Experimentally, CNiO3 (R-3c) has a volume of 9.05 Å³/atom (diffraction). optB88-vdW predicts that CNiO$_3$ in R$\bar{3}$c has a volume of 9 Å³/atom. r²SCAN gives Na6Hf2O7 in P-1 a distance to the next valence band of 0.01 eV. r²SCAN predicts that As$_4$AuIr$_3$La$_2$ in P$\bar{4}$m2 has a net moment of 0.0 μB/atom. GGA-PBEsol gives RbSrCO3F in P-6m2 (remark: without LO-TO splitting) a top optical phonon of 1434 cm-1. r²SCAN predicts that AgO$_6$SbTe in P$\bar{3}$1c (at 300 kelvin) has a median speed (heat carriers along the worst direction) of 1.1 km/s and a median lifetime (heat carriers along the worst direction) of 7.0 ps. rVV10 gives C$_4$N$_5$Se$_3$ in P$\bar{1}$ (4.5 GPa) a volume of 13 Å³/atom. r²SCAN+D3(BJ)-ATM gives GeIn$_2$MgN$_4$ in I$\bar{4}$2m a lowest optical phonon at the zone centre (negative if imaginary) of 143.3 cm⁻¹. r²SCAN gives Ce$_2$Ir$_3$RhSi$_4$ in P$\bar{4}$m2 a theoretical band gap with spin-orbit coupling of 0.00 eV. r²SCAN gives CaS$_4$Y$_4$ in C2/m a permittivity at 633 nm (ε1) of -5.5 and a permittivity at 633 nm (ε2) of 8.0. r²SCAN predicts that AlCuSeTe in I2$_1$2$_1$2$_1$ has a static permittivity of 10. r²SCAN gives ZnBeTe2 in I-42d an energy of formation of -0.5 eV/atom. HSE predicts that CaS$_4$Sc$_2$ in Pnma has a theoretical band gap of 2.3 eV. r²SCAN with HSE06 band edges gives substitutional Fe on the Zn site in Cu$_2$O$_{14}$Sr$_9$Zn$_4$ in C2/m (Wyck. 4i, x/a = 0.39, y/b = 0, z/c = 0.8) a zero phonon line (hole capture at charge 0) of 2.63 eV, a relaxation energy (hole capture at charge 0) of 1.02 eV, a mean phonon energy (hole capture at charge 0) of 54 meV, a lower bound on the Huang Rhys factor (hole capture at charge 0) of 18.9, a classical barrier to nonradiative capture (hole capture at charge 0) of 0.64 eV and an emission peak if radiative (hole capture at charge 0) of 1.61 eV. r²SCAN predicts that Ba$_2$Mg$_{16}$Zn in R3m has an electrons per atom (filled shells, Ba 5p) of 6.0, a band centre from the Fermi level (filled shells, Ba 5p) of -13.74 eV, an electrons per atom (filled shells, Zn 3d) of 10 and a band centre from the Fermi level (filled shells, Zn 3d) of -7.05 eV. r²SCAN gives O$_{10}$Pa$_4$V in R$\bar{3}$m a states at Fermi level with spin-orbit coupling of 0.74 per eV per atom. PBEsol+DMFT at 600 K with a fixed double counting, paramagnetic predicts that Ge$_4$Mn$_4$Zr$_3$ in Immm has a paramagnet's gap by DMFT of 0.0 eV, a largest instantaneous local moment along one axis by DMFT of 2.97 μB and a paramagnet's largest lasting local moment along one axis by DMFT of 2.46 μB. r²SCAN predicts that CaP$_2$Zr in R$\bar{3}$m has a quadrupole coupling size (Zr) of 7.85 MHz, a highest NQR line (Zr) of 2.35 MHz, a field gradient Vzz (P) of -0.60 ×10²¹ V/m² and a field gradient's asymmetry (P) of 0.00. DFT-LDA gives AlAu$_5$Mg in P4/mmm a density of states within about 0.2 eV of the Fermi level of 0.294 states/eV per atom. DFT-LDA predicts that AlCu$_2$InS$_4$ in I$\bar{4}$ (remark: doubtful: it includes the strain energy of another functional's geometry) has an energy of formation of -0.7 eV/atom. PBEsol+U gives CaRuO3 in P6322 a strongest infrared line of 454 cm-1, a strongest infrared line's intensity of 1344 km/mol, a total infrared intensity of 3463 km/mol and a highest polar longitudinal frequency of 674 cm-1. r²SCAN+rVV10 predicts that a ruthenium(0001) contact to ML germanium monosulfide (remark: the sheet didn't stay whole) has a unrelaxed work of separation of 1.923 J/m², a spacing of 2.177 Å, a work function of the contact of 5.212 eV and a change of vacuum level on adding the sheet of -1.135 eV. DFT-LDA gives Al$_7$Ta$_6$ in R$\bar{3}$m (ε_[11$\bar{2}$0] = -3%, uniaxial) a theoretical band gap of 0.0 eV. r²SCAN gives Hf$_3$Zn$_{11}$ in Immm a density of 9.61 g/cm³, an energy above competing phases of 14 meV/atom, a cohesive energy of 2.73 eV/atom and a states at Fermi level of 0.41 per eV per atom. r²SCAN+rVV10 predicts that TeZn in R$\bar{3}$m has a field gradient Vzz (Zn) of 1.28 ×10²¹ V/m², a field gradient's asymmetry (Zn) of 0.00, a quadrupole coupling size (Zn) of 3.76 MHz, a highest NQR line (Zn) of 1.13 MHz, a field gradient Vzz (Te) of 0.26 ×10²¹ V/m² and a field gradient's asymmetry (Te) of 0.00.